Crystal & Space group & experimental value & Functional & Remark & Bulk modulus [GPa] \\
\hline
AlB2-type VB2 & - & bulk modulus 322 GPa & r2SCAN & - & 296 \\
Mg3(SO4)2(SeO4) & Pnma & - & r2SCAN & - & 71 \\
Sc3Ni6Zn2In & Immm & - & SevenNet-0 (machine-learned potential) & - & 120 \\
Ca6Si2NF & Fm-3m & - & r2SCAN & - & 56 \\
Fe4ZnGaN2 & P-6m2 & - & PET-OMat-S (machine-learned potential) & doubtful: it relaxed to a cell whose proportions differ from the given one's by over 8% & 124 \\
MoW3Ru10Cu2 & Imm2 & - & PBEsol & - & 317 \\
SrCu2Ga3 & Cmcm & - & r2SCAN & - & 79 \\
InNb3O9 & P2_1 & - & r2SCAN & - & 92 \\
zinc blende HgSe & F-43m & bulk modulus 50 GPa & LDA & - & 58 \\
Cs2CaCd2S4 & C2/m & - & PBEsol & - & 29 \\
4Hb-TaSe2 & P63/mmc & TaSe2 (phase not stated): bulk modulus 44 GPa & r²SCAN+rVV10 & - & 46 \\
Y4Si3 & I-43d & - & r2SCAN & - & 73 \\
Ti2Pt3Zn & C2/m & - & r2SCAN & - & 210 \\
Mn3RhS6 & R-3 & - & r2SCAN & - & 66 \\
Ba(SCN)Cl & P2_1/m & - & r2SCAN & - & 30 \\
La2AgAlS5 & Cmc21 & - & r2SCAN & - & 66 \\